Computed values

Calculations on Ba2HfTe2S2 in I4/mmm with r²SCAN with spin–orbit coupling yield a valence spin splitting of 0.00 meV, a valence spin splitting coefficient α of 0.00 eV Å, a conduction spin splitting of 0.00 meV and a conduction spin splitting coefficient α of 0.00 eV Å.

With r²SCAN+rVV10, we obtain for ZnLaCsTe3 in Cmcm, no. 63 a band centre from the valence band top (filled shells, Zn 3d) of -6.66 eV, an electrons per atom (filled shells, Te 5s) of 1.8, a band centre from the valence band top (filled shells, Te 5s) of -10.16 eV, an electrons per atom (filled shells, Te 5p) of 4.8 and a band centre from the valence band top (filled shells, Te 5p) of -1.50 eV.

With r²SCAN+rVV10, we obtain for the (110) face of HgK2O2 in I4/mmm, no. 139 a surface ionization energy of 4.29 eV.

Calculations on PbSbF7 in P-1, no. 2 with r²SCAN+rVV10 and r²SCAN yield a strongest infrared line of 635 cm-1, a strongest infrared line's intensity of 297 km/mol, a total infrared intensity of 2115 km/mol and a highest polar longitudinal frequency of 696 cm-1.

With r2SCAN, we obtain for Zn2SrBaSi2 in P-3m1, no. 164 a states at the Fermi level per eV per atom of its element (Ba 5d) of 0.49, a states at the Fermi level per eV per atom of its element (Sr 4d) of 0.19, a states at the Fermi level per eV per atom of its element (Zn 3d) of 0.007 and a states at the Fermi level per eV per atom of its element (Si 3p) of 0.19.

With r2SCAN, we obtain for Ti4MoC5 in R-3m a phonon-limited resistivity at 300 K along the best direction in r2SCAN, with any correction for spin-orbit coupling of 36.48 μΩ cm.

With r²SCAN and r²SCAN+rVV10, we obtain for Bi2Ca2Ba2Se in I4/mmm, no. 139 a highest polar longitudinal frequency of 342 cm-1.

With r2SCAN, we obtain for MgCu2SiSe3S in Cm, no. 8 a field gradient Vzz (Cu) of -1.39 ×10²¹ V/m², a field gradient's asymmetry (Cu) of 0.53, a quadrupole coupling size (Cu) of 7.37 MHz, a highest NQR line (Cu) of 3.85 MHz, a field gradient Vzz (Mg) of 1.17 ×10²¹ V/m² and a field gradient's asymmetry (Mg) of 0.25.

With PBEsol, we obtain for AlMg2AgTe4 in I-42m, no. 121 (at 1.5 GPa) a lowest optical phonon at the zone centre (negative if imaginary) of 30.92 cm⁻¹, a mean electronic relative permittivity of 7.045 and a long-wavelength refractive index (mean over directions) of 2.654.

With PBEsol, we obtain for ZnRbSeH in R-3m, no. 166 a hole mass (harmonic mean over directions) of 0.615 m_e.

With r2SCAN, we obtain for Al2Mo3Si4 in C2, no. 5 a root-mean-square Fermi velocity of 2.66 10⁵ m/s, a plasma frequency along a of 1.95 eV, a plasma frequency along b of 2.20 eV and a plasma frequency along c of 3.51 eV.

Calculations on MgAt2 in I-42d, no. 122 with HISS yield a calculated smallest direct gap of 3.829 eV, a hole mass (harmonic mean over directions) of 0.772 m_e, a shear modulus (Hill average) of 3.23 GPa, a Young's modulus (Hill average) of 7.93 GPa, an elastic constant C11 of 8.03 GPa and an elastic constant C12 of 0.81 GPa.

Calculations on Be2SnGeP4 in I-4 with HSE06 with spin–orbit coupling yield a undoped conductivity over relaxation time (a, 900 K) of 0.00048 ×10¹⁸ per Ω m s and a undoped conductivity over relaxation time (c, 900 K) of 0.00028 ×10¹⁸ per Ω m s.

Calculations on the ScNi2/BAs(110) contact with r²SCAN with HSE06 band edges (remark: this method failed its lab check) yield an electron barrier of 1.27 eV and a hole barrier of 0.49 eV.

Calculations on BaSrCu2S2F2 in P4mm with PET-MAD-S 1.6 (machine-learned potential) yield a shear modulus (Hill average) of 30.89 GPa, a Young's modulus (Hill average) of 80.47 GPa, an elastic constant C11 of 119.1 GPa, an elastic constant C12 of 36.26 GPa, an elastic constant C13 of 50.97 GPa and an elastic constant C33 of 96.49 GPa.

With r²SCAN+U, we obtain for LiNbO3-type InFeO3 a density of 6.40 g/cm³ and an energy above competing phases of 35 meV/atom.

Calculations on Si5Ge in P3m1, no. 156 with PBEsol yield a lowest optical phonon at the zone centre (negative if imaginary) of 82.14 cm⁻¹.

With HSE06+D3, we obtain for C4H12Al2B12Cl12 in P2_1/c, no. 14 (at 2 GPa) a volume of 13.6 Å³/atom. In experiments on C4H12Al2B12Cl12 (P21/c) at ambient pressure, the volume is 15.47 Å³/atom (100 K, diffraction).

With r²SCAN+U, we obtain for a neutral O vacancy in CrLiSiO4 in Pnma, no. 62 a change of the net moment by a vacancy of 0.00 μB.

Calculations on Pt2CoSi6 in P-3m1, no. 164 with PBEsol yield a volume of 14.7 Å³/atom.

Calculations on C4H8Br2CdN8 in P2_1/c, no. 14 with r²SCAN+rVV10 shifted to the HSE06 gap yield a refractive index at long wavelengths of 1.80, an electronic permittivity of 3.24, a refractive index at 589 nm of 1.84, a birefringence at long wavelengths of 0.363, a birefringence at 589 nm of 0.396 and a Abbe number of 29.

Calculations on AlGa5Ti6 in C2/m, no. 12 with r2SCAN yield an electrons per atom (filled shells, Al 3p) of 2.3 and a band centre from the Fermi level (filled shells, Al 3p) of -3.23 eV.

With r2SCAN, we obtain for RuAlCa2O6 in C2/m, no. 12 (remark: without LO-TO splitting) a highest zone-center phonon frequency of 815 cm-1.

With r²SCAN+rVV10 shifted to the HSE06 gap, we obtain for C16H15N3O in P-1, no. 2 an onset of direct absorption at 1 per μm of 3.54 eV, a calculated onset above band gap of 0.05 eV, an onset of direct absorption at 10 per μm of 4.83 eV, a direct absorption at 589 nm of 0.00 per μm and an efficiency of an ideal solar cell 0.5 μm thick by direct absorption of 1.0 %.

Calculations on the (0001) face of Sc5Na2S6 in R-3m, no. 166 with r²SCAN+rVV10 yield a surface energy of 0.40 J/m2.

With r²SCAN+rVV10 with HSE06 band edges, we obtain for R3m GeTe(11-20) on Pnma SrHfO3(010) a valence offset (film less substrate) of 3.30 eV and a conduction offset (film less substrate) of -1.74 eV.

With r2SCAN, we obtain for Ag5PtCa6 in Cmmm, no. 65 a states at Fermi level with spin-orbit coupling of 0.71 per eV per atom.

With r²SCAN+rVV10 with HSE06 band edges, we obtain for the NaCl-type KI(100)/cubic Si(100) heterointerface, coincidence cell 3 a valence offset (film less substrate) of -2.53 eV and a conduction offset (film less substrate) of 1.07 eV.

Calculations on W2ZrHfC4 in P2/m, no. 10 with PBEsol yield a bulk modulus of 317 GPa.

With HSE06, we obtain for VTeI in P21/m a calculated least direct gap of 1.08 eV.

Calculations on CdAlSbSe in R3m (-3% biaxial strain in the (0001) plane) with PBEsol yield an energy relative to the unstrained cell of 16.76 meV/atom and a mean in-plane stress, positive in tension of -3.234 GPa.

With r²SCAN+rVV10, we obtain for C2H5FeN2O3S in C2/c, no. 15 a net magnetic moment of 0.00 μB/atom.